First-principles data

Formula & Space group & Method & Calculated band gap [eV] & expt. \\
\hline
Zn3Al2Te6 (zinc aluminum telluride) & R3 & HSE06 & 2.46 & - \\
Fr2LiAmI6 (francium lithium americium iodide) & Fm-3m & HSE06 & 1.58 & - \\
Ba2BiNbO6 (barium bismuth niobium oxide) & R3 & B1WC & 4.01 & Ba2BiNbO6 (double perovskite, R-3): band gap 2.8 eV (film, 300 K, UV-vis-NIR absorption) \\
PaTcPO & P4/nmm & r2SCAN & 0.00 & - \\